[r2SCAN+rVV10] C7H8O2S (P21/c): hole effective mass along the c axis = 5.7 m_e, b-axis hole mass mh,b = 10 m_e
[r2SCAN+rVV10] InGaAs2(112) [P-4m2] [zincblende (110)]/InVO4(001) [Cmcm] junction: work of separation (WoS) = 1.02 J m-2, shortest distance across the interface = 1.81 Å, interfacial dipole = -0.11 eV
[r2SCAN+rVV10] MoO2(100) [P42/mnm]/InSbS3(001) [Pnma] junction: shortest distance across the interface = 2.79 Å, interfacial dipole = 0.46 eV
[r2SCAN meta-GGA] Zn2ZrY (P4/mmm): dNN(Zr–Zn) = 2.89 Å, dNN(Y–Zn) = 3.08 Å
[r2SCAN+rVV10] C22H18N4O4 (P-1): N 2p orbital occupancy per atom = 3.6, nitrogen 2p band centre (filled states only, valence band top at zero) = -6.53 eV
[r2SCAN meta-GGA] WMoB2 (I41md): mean imaginary part of the interband dielectric function from 800 to 2500 nm = 52
[DFT (PBEsol)] CuCo3Mo3 (R3m), 8 GPa: average volume per atom = 12 Å³ per atom
[r2SCAN meta-GGA] rock-salt GaTe (Fm-3m), at 4 GPa: average volume per atom = 24 Å³ per atom [measured: GaTe (C2/m) at ambient pressure: volume = 29.94 Å³/atom (diffraction)]